First-principles data

O3-NaCoO2 [R-3m] / PET-OMAD-S (machine-learned potential) / lowest optical phonon at the zone centre (negative if imaginary) 195.8 cm⁻¹ / mean linear thermal expansion coefficient at 300 K 9.038 10⁻⁶/K / thermal expansion coefficient across the c axis at 300 K -0.033 10⁻⁶/K / thermal expansion coefficient along the c axis at 300 K 27.18 10⁻⁶/K / mean Grüneisen parameter at 300 K 1.206 / heat capacity at constant pressure at 300 K 75.76 J/(mol K); vs experimental value: linear thermal expansion coefficient 9.8 10⁻⁶/K (O3-type layered, powder, in the basal plane, 300 K, temperature-dependent synchrotron XRD), linear thermal expansion coefficient 17.1 10⁻⁶/K (O3-type layered, powder, along c, 300 K, temperature-dependent synchrotron XRD)
monoclinic K₂PdSe₄ [C2/m], element: K / a learned potential, harmonic, at constant volume, on a structure that the potential relaxed and DFT didn't / harmonic heat capacity at 298 K by a learned potential 167.3 J/(mol K)
B1 HfN / PET-OMAD-S (machine-learned potential) / mean linear thermal expansion coefficient at 300 K 5.371 10⁻⁶/K / mean Grüneisen parameter at 300 K 1.488 / heat capacity at constant pressure at 300 K 39.38 J/(mol K) / entropy at 298.15 K 44.46 J/(mol K); vs experimental value: linear thermal expansion coefficient 6.9 10⁻⁶/K (cubic B1, 273 to 1273 K), heat capacity 40.4 J/(mol K), standard entropy 45.2 J/(mol K) (cubic, 298 K)
orthorhombic La₃Po₄ [Cmmm] / PBEsol, quasi-harmonic to first order, at constant pressure, with the electrons' part, if any / heat capacity at constant pressure at 300 K by PBEsol 176.4 J/(mol K)
γ-CuI [F4̄3m] / PBEsol / mean linear thermal expansion coefficient at 300 K 13.94 10⁻⁶/K / mean Grüneisen parameter at 300 K 1.341 / heat capacity at constant pressure at 300 K 49.38 J/(mol K) / entropy at 298.15 K 88.90 J/(mol K); vs experimental value: linear thermal expansion coefficient 19.2 10⁻⁶/K, heat capacity 54.1 J/(mol K) (298 K), standard entropy 96.7 J/(mol K) (298 K)
tetragonal YCd₂In [P4/mmm] / r2SCAN, harmonic / ratio of the lowest phonon gap's upper edge to its lower (1 if there is no gap) by r2SCAN 1.19 / zero-point energy by r2SCAN 17.9 meV per atom / vibrational entropy at 298 K by r2SCAN 185.2 J/(mol K)
rhombohedral CdZrO₃ [R3̄] / PET-OMAD-S (machine-learned potential) / lowest optical phonon at the zone centre (negative if imaginary) 106.4 cm⁻¹ / mean linear thermal expansion coefficient at 300 K 8.420 10⁻⁶/K / mean Grüneisen parameter at 300 K 1.367 / heat capacity at constant pressure at 300 K 102.90 J/(mol K) / entropy at 298.15 K 114.25 J/(mol K)
tetragonal ordered Cd₀.₅Zn₀.₅Te [P4̄m2] / PBEsol / lowest optical phonon at the zone centre (negative if imaginary) 41.05 cm⁻¹ / mean linear thermal expansion coefficient at 300 K 6.506 10⁻⁶/K / mean Grüneisen parameter at 300 K 0.693 / heat capacity at constant pressure at 300 K 48.58 J/(mol K) / entropy at 298.15 K 88.58 J/(mol K)
tetragonal ZrZnIn₂ [P4/mmm], element: Zr / PBEsol, harmonic / ratio of the lowest phonon gap's upper edge to its lower (1 if there is no gap) by PBEsol 1 / zero-point energy by PBEsol 24.0 meV per atom / vibrational entropy at 298 K by PBEsol 154.4 J/(mol K) / mean frequency of Zr's vibrations by PBEsol 159 cm⁻¹ / mean force constant of Zr by PBEsol 147 N/m / root-mean-square displacement of Zr along one axis at 0 K by PBEsol 0.0362 Å
zincblende InSb [F4̄3m] / PET-OMAD-S (machine-learned potential) / mean linear thermal expansion coefficient at 300 K 0.301 10⁻⁶/K / mean Grüneisen parameter at 300 K 0.036 / heat capacity at constant pressure at 300 K 48.34 J/(mol K) / entropy at 298.15 K 87.60 J/(mol K); vs experimental value: linear thermal expansion coefficient 5.04 10⁻⁶/K (I, single crystal, 300 K), Grüneisen parameter 0.8, heat capacity 48 J/(mol K) (zincblende), standard entropy 86 J/(mol K) (cubic)
trigonal ordered Cd₀.₅Zn₀.₅O [P3m1] / PET-OMAD-S (machine-learned potential) / lowest optical phonon at the zone centre (negative if imaginary) 64.19 cm⁻¹ / mean linear thermal expansion coefficient at 300 K 2.526 10⁻⁶/K / thermal expansion coefficient across the c axis at 300 K 3.082 10⁻⁶/K / thermal expansion coefficient along the c axis at 300 K 1.414 10⁻⁶/K / mean Grüneisen parameter at 300 K 0.344 / heat capacity at constant pressure at 300 K 41.82 J/(mol K)
CaMg2N2 [P-3m1] / PET-OMAD-S (machine-learned potential) / lowest optical phonon at the zone centre (negative if imaginary) 184.7 cm⁻¹ / mean linear thermal expansion coefficient at 300 K 11.28 10⁻⁶/K / thermal expansion coefficient across the c axis at 300 K 6.718 10⁻⁶/K / thermal expansion coefficient along the c axis at 300 K 20.39 10⁻⁶/K / mean Grüneisen parameter at 300 K 1.449 / heat capacity at constant pressure at 300 K 99.90 J/(mol K)
orthorhombic Ba₄MnO₅ [Pmmn] / a learned potential, harmonic, on a structure that the potential relaxed and DFT didn't / ratio of the lowest phonon gap's upper edge to its lower (1 if there is no gap) by a learned potential 1 / zero-point energy by a learned potential 36.6 meV per atom / vibrational entropy at 298 K by a learned potential 323 J/(mol K)
cubic double perovskite Sr₂AlNbO₆ / r2SCAN, harmonic / ratio of the lowest phonon gap's upper edge to its lower (1 if there is no gap) by r2SCAN 1.17 / zero-point energy by r2SCAN 65.3 meV per atom / vibrational entropy at 298 K by r2SCAN 199 J/(mol K)
tetragonal BeSO₄ [I4̄] / PET-OMAD-S (machine-learned potential) / entropy at 298.15 K 79.26 J/(mol K); vs experimental value: standard entropy 77.97 J/(mol K) (298 K)
LiRuAl2 [Fm-3m] / PBEsol / lowest optical phonon at the zone centre (negative if imaginary) 231.0 cm⁻¹ / mean linear thermal expansion coefficient at 300 K 10.41 10⁻⁶/K / mean Grüneisen parameter at 300 K 1.537 / heat capacity at constant pressure at 300 K 87.28 J/(mol K) / entropy at 298.15 K 92.92 J/(mol K)
rocksalt TiN [Fm3̄m] / PBEsol / mean linear thermal expansion coefficient at 300 K 6.481 10⁻⁶/K / mean Grüneisen parameter at 300 K 1.788 / heat capacity at constant pressure at 300 K 37.14 J/(mol K) / entropy at 298.15 K 29.22 J/(mol K); vs experimental value: linear thermal expansion coefficient 9.4 10⁻⁶/K (mean), heat capacity 37.1 J/(mol K) (B1, 298.15 K), standard entropy 30.24 J/(mol K) (osbornite, 298 K)
cubic MgNiAs [F4̄3m] / PBEsol / lowest optical phonon at the zone centre (negative if imaginary) 175.0 cm⁻¹ / mean linear thermal expansion coefficient at 300 K 15.43 10⁻⁶/K / mean Grüneisen parameter at 300 K 1.910 / heat capacity at constant pressure at 300 K 72.03 J/(mol K) / entropy at 298.15 K 91.65 J/(mol K)
rhombohedral NaInO₂ [R3̄m] / PBEsol / lowest optical phonon at the zone centre (negative if imaginary) 146.6 cm⁻¹ / mean linear thermal expansion coefficient at 300 K 13.97 10⁻⁶/K / thermal expansion coefficient across the c axis at 300 K 10.31 10⁻⁶/K / thermal expansion coefficient along the c axis at 300 K 21.31 10⁻⁶/K / mean Grüneisen parameter at 300 K 1.434 / heat capacity at constant pressure at 300 K 85.52 J/(mol K)
orthorhombic Mn₄AlB₄ [Immm] / a learned potential, quasi-harmonic to first order, at constant pressure, on a structure that the potential relaxed and DFT didn't / heat capacity at constant pressure at 300 K by a learned potential 162.0 J/(mol K)
hexagonal YbAg₅ [P6₃mc] / PBEsol, quasi-harmonic to first order, at constant pressure, with the electrons' part, if any / heat capacity at constant pressure at 300 K by PBEsol 154.8 J/(mol K)
orthorhombic LaRhO₃ [Pnma] / a learned potential, harmonic, on a structure that the potential relaxed and DFT didn't / ratio of the lowest phonon gap's upper edge to its lower (1 if there is no gap) by a learned potential 1.03 / zero-point energy by a learned potential 63.1 meV per atom / vibrational entropy at 298 K by a learned potential 101.5 J/(mol K)
trigonal Lu₂ThO₄F₂ [P3̄m1], element: Th / PBEsol, harmonic, at constant volume / harmonic heat capacity at 298 K by PBEsol 186.3 J/(mol K)
foordite SnNb₂O₆ / a learned potential, quasi-harmonic to first order, at constant pressure, on a structure that the potential relaxed and DFT didn't / heat capacity at constant pressure at 300 K by a learned potential 173.7 J/(mol K)
L12 Cu₃Pd [Pm3̄m] / PET-OMAD-S (machine-learned potential) / mean linear thermal expansion coefficient at 300 K 13.90 10⁻⁶/K / mean Grüneisen parameter at 300 K 2.140 / heat capacity at constant pressure at 300 K 97.04 J/(mol K) / entropy at 298.15 K 133.28 J/(mol K)
scheelite-type PbMoO₄ / PBEsol / lowest optical phonon at the zone centre (negative if imaginary) 63.73 cm⁻¹ / mean linear thermal expansion coefficient at 300 K 15.84 10⁻⁶/K / mean Grüneisen parameter at 300 K 1.580 / heat capacity at constant pressure at 300 K 120.72 J/(mol K) / entropy at 298.15 K 159.30 J/(mol K); vs experimental value: linear thermal expansion coefficient 18.7 10⁻⁶/K (powder, 298 to 1173 K, high-temperature X-ray diffraction), Grüneisen parameter 1.362 (298 K, Hill average from single-crystal elastic constants, ultrasonic pulse), heat capacity 119.7 J/(mol K) (298.15 K, evaluated compilation), standard entropy 166.1 J/(mol K) (wulfenite, 298 K)
cubic LiRuGa₂ [Fm3̄m], element: Ru / PBEsol, harmonic / ratio of the lowest phonon gap's upper edge to its lower (1 if there is no gap) by PBEsol 2.03 / zero-point energy by PBEsol 38.3 meV per atom / vibrational entropy at 298 K by PBEsol 124.8 J/(mol K) / mean frequency of Ru's vibrations by PBEsol 125 cm⁻¹ / mean force constant of Ru by PBEsol 111 N/m / root-mean-square displacement of Ru along one axis at 0 K by PBEsol 0.0415 Å
Rb4BrCl3 [Pm-3m] / PET-OMAD-S (machine-learned potential) / mean linear thermal expansion coefficient at 300 K 40.84 10⁻⁶/K / mean Grüneisen parameter at 300 K 1.678 / heat capacity at constant pressure at 300 K 208.72 J/(mol K) / entropy at 298.15 K 398.88 J/(mol K)
tetragonal Mg₃BeSe₄ [I4̄2m] / PBEsol, harmonic, at constant volume / harmonic heat capacity at 298 K by PBEsol 178.4 J/(mol K)
cubic PtPb₂ [Pa3̄] / a learned potential, harmonic, at constant volume, on a structure that the potential relaxed and DFT didn't / harmonic heat capacity at 298 K by a learned potential 73.5 J/(mol K)
trigonal Li₃PdAg₂ [P3̄m1] / a learned potential, quasi-harmonic to first order, at constant pressure, on a structure that the potential relaxed and DFT didn't / heat capacity at constant pressure at 300 K by a learned potential 139.8 J/(mol K)
tetragonal NiRuAl₂ [P4/mmm] / PBEsol / entropy at 298.15 K 98.56 J/(mol K)